First-principles data

Q: What does r2SCAN give for orthorhombic Cs2CoH7 (space group Imm2)?
A: The volume per atom is 17.7 Å³/atom.

Task: estimate the WC result for trigonal ordered Sc0.5Ga0.5N (space group P3m1).
Answer: calculated lowest direct band-gap energy E_dir 2.279 eV

Task: estimate the HSE06, with the vacuum from r2SCAN+rVV10 result for tetragonal ordered WSeI0.5Br0.5(001) surface (space group P-4m2).
Answer: surface ionization energy (HSE06) 4.95 eV and HSE06 electron affinity of the most stable surface 3.09 eV

Q: What does r2SCAN give for hexagonal NaBaPt4Ga2 (space group P-6m2)?
A: The calculated density is 10.09 g/cm³, the atomisation energy per atom is 4.55 eV/atom and the total DOS at the Fermi energy is 0.39 per eV per atom.

Task: estimate the r2SCAN result for orthorhombic BaSrLu2O5 (space group Cmcm).
Answer: calculated density 7.77 g/cm³, formation energy ΔEcp relative to the most competing phases 53 meV/atom and atomisation energy per atom 6.36 eV/atom

Q: What does PBEsol give for trigonal Ru2CuNi (space group P3m1)?
A: The calculated density is 10.89 g/cm³, the nearest-neighbor distance averaged over all atoms is 2.516 Å, the unit-cell parameter a is 2.641 Å, the c lattice constant is 8.190 Å and the average distance from the Cu site to its 12 nearest neighbors is 2.602 Å.

Task: estimate the r2SCAN result for IrSiS (space group P21/c) (temperature: 300).
Answer: r2SCAN-BTE phonon thermal conductivity at 300 K, maximised over all directions 33.54 W m-1 K-1, smallest principal value of the lattice thermal conductivity tensor at 300 K from the Boltzmann transport equation with r²SCAN 25.36 W m-1 K-1, ratio of largest to smallest principal lattice thermal conductivity at 300 K from the phonon Boltzmann equation at the r²SCAN level 1.32, mean κ_lat at 300 K with no phonon–isotope scattering (r2SCAN phonon BTE) 29.97 W m-1 K-1, ⟨Γ/ω⟩ (phonon BTE, r2SCAN, 300 K) 0.4 % and relative coherence contribution to the lattice thermal conductivity at 300 K (BTE, r2SCAN) 0.0 %

Task: estimate the PBEsol result for trigonal ordered Hg0.5Zn0.5Te (space group P3m1).
Answer: G_Hill 17.20 GPa, Young's modulus (Voigt–Reuss–Hill average) 45.72 GPa, c11 66.67 GPa, c12 34.66 GPa, c13 28.37 GPa and c33 85.78 GPa

Q: What does r2SCAN give for cubic MgAuAl (space group F-43m)?
A: The B0 is 85 GPa.

Q: What does PBE give for cubic PbF2?
A: The B0 is 67 GPa.
In the lab, PbF2 (Fm-3m) shows a bulk modulus of 63 GPa (cubic, 296 K, adiabatic).

Q: What does MACE-MPA-0+D3(BJ) (machine-learned potential) give for trigonal ordered Ge0.25Sn0.25Si0.5O2 (space group P3)?
A: The volume per atom is 18.3 Å³/atom.

Task: estimate the r2SCAN+rVV10 result for monoclinic Na3TlAg2O6 (space group C2/m).
Answer: modulus of elasticity in shear 38 GPa and Young's modulus (Y) 99 GPa

Task: estimate the r2SCAN+rVV10 result for BaYCuTe3 (space group Cmcm).
Answer: net magnetization 0.00 μB per atom

Task: estimate the PBEsol+DMFT at 600 K, paramagnetic result for tetragonal BeMnSiO4 (space group I-4) (double counting: following, kelvin: 600).
Answer: maximum persistent local magnetic moment along one axis in the paramagnetic state (DMFT) 4.9 Bohr magnetons and largest DMFT instantaneous on-site magnetic moment (z component) 4.88 Bohr magnetons

Task: estimate the r2SCAN+rVV10 result for tetragonal BaAg2GeS4 (space group I-42m).
Answer: volume per atom 23.2 Å³/atom
Measurements on it find a volume of 23.36 Å³/atom (diffraction).

Q: What does PBEsol give for orthorhombic CuGeO3?
A: The W (frontier d band) is 1.13 eV, the largest hopping integral in the frontier d bands is 0.196 eV, the number of dimensions spanned by the strong hopping paths is 1 and the frontier d-level spread is 0.00 eV.

Task: estimate the PBEsol result for cubic Mg2Pb (space group Fm-3m).
Answer: νH 0.245, longitudinal sound velocity vl (polycrystalline) 3.647 km s⁻¹, polycrystalline transverse sound velocity 2.120 km s⁻¹ and Debye characteristic temperature from elastic data 234.8 K
As measured, it has a Poisson's ratio of 0.21 and a Debye temperature of 244 K.

Q: What does r2SCAN give for orthorhombic Mg2SiTe4 (space group Pnma)?
A: The formation energy from the elements is -0.63 eV/atom.

Q: What does PBEsol give for tetragonal OsS2 (space group P42/mnm) (remark: doubtful: the cell is unstable against strain in DFT)?
A: The c11 is -82.41 GPa, the c12 is 457.4 GPa, the c13 is 131.2 GPa, the c33 is 390.0 GPa and the c44 is 79.07 GPa.

Q: What does PBEsol give for antifluorite Rb2S?
A: The νH is 0.302, the longitudinal sound velocity vl (polycrystalline) is 3.083 km s⁻¹, the polycrystalline transverse sound velocity is 1.640 km s⁻¹ and the Debye characteristic temperature from elastic data is 162.8 K.

Task: estimate the PBE result for tetragonal Ta2RuRhSb2 (space group I-42d).
Answer: calculated density 11.29 g/cm³, formation energy ΔEcp relative to the most competing phases 97 meV/atom, atomisation energy per atom 5.98 eV/atom and total DOS at the Fermi energy 1.15 per eV per atom

Task: estimate the PBEsol+DMFT at 600 K with a fixed double counting result for LaCoGe (space group P4/nmm) (double counting: fixed, kelvin: 600).
Answer: magnetic-ion contribution to the states at the poorer edge of the DMFT gap (0 if there is no gap or a wide band sets it) 0.0 %

Q: What does rSCAN give for hexagonal La2O2S (space group P-3m1)?
A: The calculated bandgap is 3.42 eV.

Q: What does r2SCAN+rVV10 give for hexagonal ZnTe (space group P6422)?
A: The volume per atom is 25.5 Å³/atom.
As measured, ZnTe (F-43m) has a volume of 28.22 Å³/atom (diffraction).

Task: estimate the PBE result for tetragonal CsNaS (space group P4/nmm).
Answer: volume per atom 31.1 Å³/atom
When it is measured, the volume is 30.43 Å³/atom (diffraction).

Q: What does PBE give for tetragonal YHfRu2 (space group P4/mmm) ((001) in-plane biaxial strain of -1.2%)?
A: The mean density of states in a window of roughly ±0.2 eV centred on EF is 0.413 states/eV per atom, the average Fermi velocity is 6.829 10⁵ m/s, the total energy per atom referenced to zero strain is 5.756 meV/atom and the mean in-plane normal stress in the tension-positive convention is -3.880 GPa.

Q: What does a calculation of effective masses (r2SCAN on HSE06's structure, without spin-orbit coupling) give for tetragonal MgGa2GeN4 (space group I-42m)?
A: The minimum eigenvalue of the hole effective-mass tensor is 1.05 m_e, the largest principal effective mass of holes is 1.15 m_e, the energy separation to the next band at the valence band maximum is 0.06 eV, the minimum energy separation to the next conduction band for states near the CBM is 1.13 eV and the minimum energy spacing between the highest and second-highest valence bands near the band edge is 0.00 eV.

Task: estimate the r2SCAN result for hexagonal PbLaSbO6 (space group P6322).
Answer: calculated density 6.94 g/cm³, formation energy ΔEcp relative to the most competing phases 14 meV/atom and atomisation energy per atom 4.95 eV/atom

Task: estimate the r2SCAN result for tetragonal Na3PS4.
Answer: r2SCAN high-frequency relative permittivity 3.94

Task: estimate the r2SCAN result for monoclinic Li5Fe2N4 (space group C2).
Answer: volume per atom 9.4 Å³/atom

Q: What does PBEsol give for orthorhombic Y2ZrTc (space group Pnma)?
A: The direction-averaged CLTE (PBEsol, full QHA, T = 300 K) is 7.4 10⁻⁶/K and the degree of compensation of positive thermal expansion by NTE modes at T = 300 K, calculated with PBEsol is 0.0 %.

Q: What does r2SCAN, static, by perturbation theory give for BaSbS2F (space group Pc)?
A: The powder-averaged static SHG coefficient is 19.55 pm/V and the largest zero-frequency second-harmonic coefficient d for co-polarized fields is 37.24 pm/V.